| Compound | Symmetry | System | lab value | Functional | Remark | Result |
|---|---|---|---|---|---|---|
| B20 RuGe | P213 | electrons | - | r2SCAN + SOC | The undoped crystal's own electrons and holes change the coefficient by 10 μV/K or more up to 10²⁰ per cm³ at 300 K, up to 10²¹ at 600 K and up to 10²¹ at 900 K, and the second set's often at heavier doping and lower temperature too. Those values hang on the gap, and on giving electrons and holes the same relaxation time. HSE06 gives these bands a gap of 0.52 eV | peak relaxation-time-normalized power factor at 300 K 44 ×10¹⁰ W/(m K² s); peak relaxation-time-normalized power factor at 600 K 43 ×10¹⁰ W/(m K² s); peak relaxation-time-normalized power factor at 900 K 19 ×10¹⁰ W/(m K² s) |
| Cs3KHf2O6 | P63/mcm | - | - | r2SCAN | - | ε_elec from r2SCAN 3.80 |
| WIr3 on top of InAs (001) | - | - | - | r2SCAN with HSE06 band edges | this method failed its lab check | Schottky barrier Φn -0.29 eV; Schottky barrier Φp 0.54 eV |
| CaSeO4·2H2O | C2/c | electrons | - | HSE06 + SOC | - | Seebeck coefficient α for a doping density of 1e+18/cm³ at 900 K -572 μV/K; Seebeck coefficient α for a doping density of 1e+19/cm³ at 900 K -374 μV/K; Seebeck coefficient α for a doping density of 1e+20/cm³ at 900 K -187 μV/K; Seebeck coefficient α for a doping density of 1e+21/cm³ at 900 K -52 μV/K |
| InRu3Sc4 | P4/mmm | neutral Ru vacancy (VRu) (site 2 of 3), 32-atom cell, μi = μi(pure element) | - | SevenNet-l3i5 (machine-learned potential) | - | formation energy 0.98 eV |
| In3Ce | Pm-3m | - | ordered moment 0.6 μB (for Ce, neutron scattering) | revTPSS | - | spin magnetic moment μS on the cerium atom 0.77 μB |
| AlAu4 | I4/m | - | - | r2SCAN | - | bulk modulus K 132 GPa |
| ZnHCl | P21/c | - | - | r2SCAN+rVV10 | - | effective hole mass for density of states calculations 3.0 m_e; effective density of states in the valence band at 300 K 1.3e+20 per cm³; splitting of the top two valence bands 0.31 eV |
| Hf2Ni6Al | P-3m1 | - | - | r2SCAN | - | lightness in the CIE L*a*b* color space 82; CIELAB a* (+ red, − green) -1; b* value 2; C* value in CIELAB color space 2 |
| Na2ThAs2 | P-3m1 | - | - | PBEsol | - | G_VRH 27.76 GPa; Hill Young's modulus EH 69.02 GPa; elastic stiffness constant C11 95.72 GPa; elastic stiffness constant C12 29.06 GPa; elastic stiffness constant C13 27.56 GPa |
| Ga2Ni2O5 | I212121 | - | - | r2SCAN+U | - | mean atomic volume 9.9 Å^3/atom |
| R-3c Al2O3(01-12) on Cmme Pb2OClF(001) | - | - | - | r2SCAN+rVV10 with HSE06 band edges | - | VBO (Al2O3 − Pb2OClF) -0.79 eV; CBO (Al2O3 − Pb2OClF) 4.06 eV |
| Fe2Co3PdNi2 | Cmmm | - | - | LDA | - | lowest Γ-point phonon frequency excluding acoustic modes (imaginary reported as negative) 139.5 cm^-1 |
| 3R-Lu2CCl2 | - | - | - | r2SCAN+rVV10 | - | C11 168 GPa; C12 36.1 GPa; C13 11.2 GPa; C33 45.3 GPa; C44 10.8 GPa; C14 -3.2 GPa |
| Ta2Se | C2/m | - | - | r2SCAN | - | C46 -5.2 GPa |
| PdLaAs | P63/mmc | holes | - | r2SCAN + SOC | The undoped crystal's own electrons and holes change the coefficient by 10 μV/K or more up to 10²⁰ per cm³ at 300 K, up to 10²⁰ at 600 K and up to 10²⁰ at 900 K, and the second set's often at heavier doping and lower temperature too. Those values, of which some even have their sign reversed, hang on the overlap, and on giving electrons and holes the same relaxation time. r2SCAN can close a real gap. HSE06 gives these bands no gap | Seebeck coefficient α for a doping density of 1e+18/cm³ at 300 K -8 μV/K; Seebeck coefficient α for a doping density of 1e+20/cm³ at 300 K 2 μV/K; Seebeck coefficient α for a doping density of 1e+21/cm³ at 300 K 14 μV/K |
| NiAs-type CuSn | - | - | - | PBEsol | - | elastic stiffness constant C13 57.05 GPa; elastic stiffness constant C33 167.1 GPa; elastic stiffness constant C44 54.35 GPa; isotropic Poisson ratio (VRH) 0.313; longitudinal acoustic velocity (polycrystalline average) 4.171 km/s; aggregate shear-wave velocity VS 2.176 km/s |
| I4/m Ti5Te4 (110) covered by Fm-3m DyH2 (111) | - | - | - | r2SCAN+rVV10 | - | ideal work of separation 1.04 J/m2; shortest distance across the interface 1.89 angstrom; contact potential -0.85 eV |
| Sc2GeSe | R-3m | - | - | PBEsol | without LO-TO splitting | ω_max(Γ) 259 cm^-1 |
| L21 ZnNi2Ge(1 1 1) slab | - | terminated by a half-occupied layer of Zn, with Ni beneath | - | r2SCAN | - | mean tensile surface stress (τ11 + τ22)/2 2.1 N/m |
| Ga4CdAs4S | R3m | - | - | r2SCAN | - | largest component of the Pockels tensor 3.21 pm/V; maximum n³r 109 pm/V; maximum electro-optic figure of merit n³r/ε (ε along the field) 8.39 pm/V |
| Fe0.5Mn0.5Pt | P4/mmm | random alloy | - | r2SCAN | One of its two starts of the spins gave no result, and may have been far lower, so its energies are only upper limits | average magnitude of the local Fe spin moment (atomic spheres) 3.19 μB; average magnitude of the local Mn spin moment (atomic spheres) 4.02 μB |
| In5Pd2Sr | Immm | - | - | r2SCAN | - | plasma energy ħω_p 4.8 eV; Fermi velocity vF (rms) 0.86 ×10⁶ m/s; D(EF) including both spins 0.28 per eV per atom; λep 0.31; transport electron-phonon coupling constant 0.30; λtr-weighted median phonon energy 9.5 meV |
| pentacopper silicide (Cu5Si) | R32 | - | - | PBEsol | - | lowest Γ-point phonon frequency excluding acoustic modes (imaginary reported as negative) 107.9 cm^-1 |
| Na3BiO3 | I-43m | electrons | - | r2SCAN + SOC | The electrons are so heavy that they may hop rather than move in bands, which the calculation assumes | peak relaxation-time-normalized power factor at 300 K 4.3 ×10¹⁰ W/(m K² s); peak relaxation-time-normalized power factor at 600 K 3.5 ×10¹⁰ W/(m K² s); peak relaxation-time-normalized power factor at 900 K 3.5 ×10¹⁰ W/(m K² s) |
| Re2C | P63/mmc | - | bulk modulus 405 GPa (powder XRD under compression) | optB86b-vdW | - | bulk modulus K 413 GPa |
| RuFeLa2As2O2 | P-4m2 | - | - | r2SCAN | metallic, and in good metals electrons carry most of the heat | B/G 2.07; P-wave velocity VP 4.70 km/s; shear wave velocity 2.55 km/s; Debye-averaged speed of sound 2.84 km/s; Debye temperature 322 K; lower limit of lattice thermal conductivity 0.79 W/(m K) |
| Ag2BaS2 | I41/amd | - | - | r2SCAN+rVV10 | - | in-plane (ab) electron effective mass 0.81 m_e; electron effective mass along c 0.35 m_e |
| TaY3B7 | Cmcm | - | - | r2SCAN | metallic, and in good metals electrons carry most of the heat | B/G 1.20; P-wave velocity VP 7.44 km/s; shear wave velocity 4.67 km/s; Debye-averaged speed of sound 5.14 km/s; Debye temperature 664 K; lower limit of lattice thermal conductivity 1.8 W/(m K) |
| HfCuYS4 | Imma | - | - | r2SCAN | - | principal EFG component Vzz at the Y site 2.37 ×10²¹ V/m²; electric field gradient asymmetry η at the yttrium nucleus 0.26; principal EFG component Vzz at the Cu site 0.67 ×10²¹ V/m²; electric field gradient asymmetry η at the copper nucleus 0.65; size of the Cu NMR quadrupolar coupling CQ 3.59 MHz; Cu NQR frequency ν_NQR (highest line) 1.92 MHz |
| Lu2Pb4O7 | P-42m | - | - | r2SCAN | - | elastic shear modulus 21 GPa; Young's modulus 51 GPa |
| aluminum thiophosphate (AlPS4) | I-4 | - | - | HSE06 | - | formation enthalpy -0.65 eV/atom |